HSE predicts that hexagonal diamond Sn [P63/mmc] has a theoretical electronic band gap Eg with SOC included of 0.00 eV. Experimentally, Sn (Fd-3m) has a band gap of 0 eV (at an unstated temperature). HSE predicts that a random alloy of Lu0.75Bi0.25VO4 [I41/amd] has a theoretical electronic band gap Eg with SOC included of 4.03 eV. HSE gives Ge2Si17 [R3] a theoretical electronic band gap Eg with SOC included of 1.08 eV. r²SCAN gives SnRuY4 [C2/c] a theoretical electronic band gap Eg with SOC included of 0.00 eV. HSE predicts that NbFeLi4Te2O12 [P1] has a theoretical electronic band gap Eg with SOC included of 3.40 eV. HSE gives ordered PbZr0.75Ti0.25O3 [I4mm] a theoretical electronic band gap Eg with SOC included of 3.01 eV. r²SCAN predicts that Sn3InNb10Ti2 [Pmmm] has a theoretical electronic band gap Eg with SOC included of 0.00 eV. HSE predicts that Sc4SnGe2 [I-42d] has a theoretical electronic band gap Eg with SOC included of 0.00 eV.